DFT results

Within hybrid DFT (HSE06), Ga2Al2P3Sb in No. 160 ([0001]–[1-100] shear strain: +2.25%) is found to have a theoretical E_gap of 0.86 eV.
Within DFT (PBEsol), BaCaAg2As2 in No. 164 (-1.5% uniaxial deformation along [11-20]) is found to have a theoretical E_gap of 0.00 eV.
YInO3 in R-3 was studied in HSE06+D3, where its theoretical E_gap equals 4.79 eV. Experimentally, YInO3 (P63cm) has a band gap of 3.8 eV (powder, diffuse reflectance edge).
Within hybrid DFT (HSE06), wolframite InTaO4 in No. 13 (+2% isotropic strain within the (010) plane) is found to have a theoretical E_gap of 5.09 eV.
Within HSE06+D3, CHN5O3 in Cc (-0.8% uniaxial strain along [001]) is found to have a theoretical E_gap of 4.85 eV.
Within DFT (r2SCAN), PtAuIn in Pmc21 is found to have a theoretical E_gap of 0.00 eV.
Within DFT (r2SCAN), AuSi in No. 12 is found to have a theoretical E_gap of 0.00 eV.
Si2CGe in No. 156 (+2.4% equibiaxial strain in (0001), other strain components zero) was studied in DFT (PBEsol), where its theoretical E_gap equals 0.00 eV.
Within DFT (r2SCAN), HfMoO5 in No. 15 is found to have a theoretical E_gap of 2.50 eV.
Within DFT (r2SCAN), Nb3Mn2Al3 in Immm is found to have a theoretical E_gap of 0.00 eV.
Within hybrid DFT (HSE06), Ba2NiTaO6 in No. 225 is found to have a theoretical E_gap of 0.00 eV.
Bi2CuAgO4 in No. 187 (lattice fixed to that of Y2CuAgO4) was studied in hybrid DFT (HSE06), where its theoretical E_gap equals 1.42 eV.
Ca3SeO6 in No. 14 was studied in hybrid DFT (HSE06), where its theoretical E_gap equals 4.81 eV.
Within hybrid DFT (HSE06), Sr2CaMgZn2N4 in No. 38 is found to have a theoretical E_gap of 1.21 eV.
Within DFT-LDA, Cl in No. 64 (remark: doubtful: it relaxed to a cell whose proportions differ from the given one's by over 8%) is found to have a theoretical E_gap of 1.94 eV.
Zr4AlN2 in Cmcm was studied in DFT (r2SCAN), where its theoretical E_gap equals 0.00 eV.
Within hybrid DFT (HSE06), NaIrCl4 in No. 12 is found to have a theoretical E_gap of 3.04 eV.
Au2InSn in No. 123 (lattice fixed to that of Au2AgSn) was studied in hybrid DFT (HSE06), where its theoretical E_gap equals 0.00 eV.
Within r²SCAN+rVV10, CaAgSeI in No. 166 is found to have a theoretical E_gap of 1.95 eV.
SrBiO3 in No. 146 was studied in GW (G0W0@r²SCAN), where its theoretical E_gap equals 3.35 eV.
Pb2YNbO6 in No. 12 (+1.6% isotropic strain within the (001) plane) was studied in hybrid DFT (HSE06), where its theoretical E_gap equals 3.11 eV.
ScBN2 in No. 160 was studied in GW (G0W0@HSE06), where its theoretical E_gap equals 3.97 eV.
tetragonal TlInTe2 (r2SCAN+rVV10 optimized structure) was studied in PBEsol with ACBN0's U's, where its theoretical E_gap equals 0.73 eV. In experiments on TlInTe2 (I4/mcm), the band gap is 0.86 eV (indirect).
NaPbVCl6 in No. 149 was studied in hybrid DFT (HSE06), where its theoretical E_gap equals 2.86 eV.